{"compound": "monoclinic CuPtCl₄", "space_group": "C2/c", "method": "r²SCAN+U+rVV10", "number of electrons in occupied 3d states per Cu atom": 9.4, "occupied Cu 3d band centre relative to the VBM [eV]": -4.10, "number of electrons in occupied 5d states per Pt atom": 8.6, "occupied Pt 5d band centre relative to the VBM [eV]": -1.78, "number of electrons in occupied 3p states per Cl atom": 5.4, "occupied Cl 3p band centre relative to the VBM [eV]": -3.40}
{"compound": "trigonal Sc₂ZnGa₃", "space_group": "P3m1", "method": "r²SCAN", "number of electrons in occupied 3d states per Sc atom": 2.0, "occupied Sc 3d band center relative to the Fermi level [eV]": -2.12, "number of electrons in occupied 3d states per Zn atom": 9.9, "occupied Zn 3d band center relative to the Fermi level [eV]": -7.87, "number of electrons in occupied 4s states per Ga atom": 1.1, "occupied Ga 4s band center relative to the Fermi level [eV]": -7.39}
{"compound": "KBrCl2", "space_group": "P63/mmc", "system": "on the lattice of RbBrCl2", "method": "GGA-PBEsol", "remark": "without LO-TO splitting", "highest optical phonon frequency at Γ [cm^-1]": 298}
{"compound": "Au6Ga2Al", "space_group": "C2/m", "method": "r²SCAN", "shortest Au–Ga distance [Å]": 2.61, "shortest Au–Al distance [Å]": 2.70}
{"compound": "tetragonal LiLaBiH", "space_group": "P4/nmm", "method": "r²SCAN", "E_hull [meV/atom]": 0.0, "cohesive energy of the solid [eV/atom]": 3.46, "crystallographic density D_x [g/cm³]": 7.00, "formation energy per atom including spin-orbit coupling [eV/atom]": -0.911}
{"compound": "monoclinic Ag₂CdGeTe₃Se", "space_group": "Cm", "system": "at 300 kelvin", "method": "r²SCAN+rVV10", "force from third-order IFCs as % of that from second-order IFCs at classical thermal displacements": 24, "percent 4-phonon contribution to τ⁻¹ of heat-carrying phonons": 28, "off-diagonal contribution to lattice thermal conductivity in percent": 19}
{"compound": "orthorhombic Fe₅Ga", "space_group": "Cmmm", "method": "GGA-PBEsol", "calculated E_g [eV]": 0.00}
{"compound": "Bi3AlO6", "space_group": "Cmc21", "method": "r²SCAN", "remark": "has imaginary modes; without LO-TO splitting", "highest optical phonon frequency at Γ [cm^-1]": 752}
{"compound": "tetragonal HgTe", "space_group": "P4₂/mnm", "method": "GGA-PBEsol", "volume per atom [Å³ per atom]": 36.5, "experiment": "HgTe (F-43m): volume 33.50 Å³/atom (diffraction)"}
{"compound": "orthorhombic perovskite YGaO₃", "system": "N substituting for O, Wyckoff 8d, x = 0.2, y = 0.55, z = 0.7", "method": "r²SCAN with HSE06 band edges", "charge-state transition level (3+/2+) referenced to the VBM [eV]": 1.41, "charge-state transition level (3+/2+) under the CBM [eV]": 4.40, "charge-state transition level (0/−) referenced to the VBM [eV]": 2.38, "charge-state transition level (0/−) under the CBM [eV]": 3.43}
{"compound": "niningerite (MgS)", "system": "(210)-oriented surface, a half-occupied layer of MgS termination above MgS, from the bulk band edges", "method": "r²SCAN", "E_vac − E_VBM [eV]": 5.73}
{"compound": "hexagonal Ti₆IrTe₂", "space_group": "P6̄2m", "method": "r²SCAN", "elastic tensor component C11 [GPa]": 215, "elastic tensor component C12 [GPa]": 112, "elastic tensor component C13 [GPa]": 90.8, "elastic tensor component C33 [GPa]": 197, "elastic tensor component C44 [GPa]": 70.6}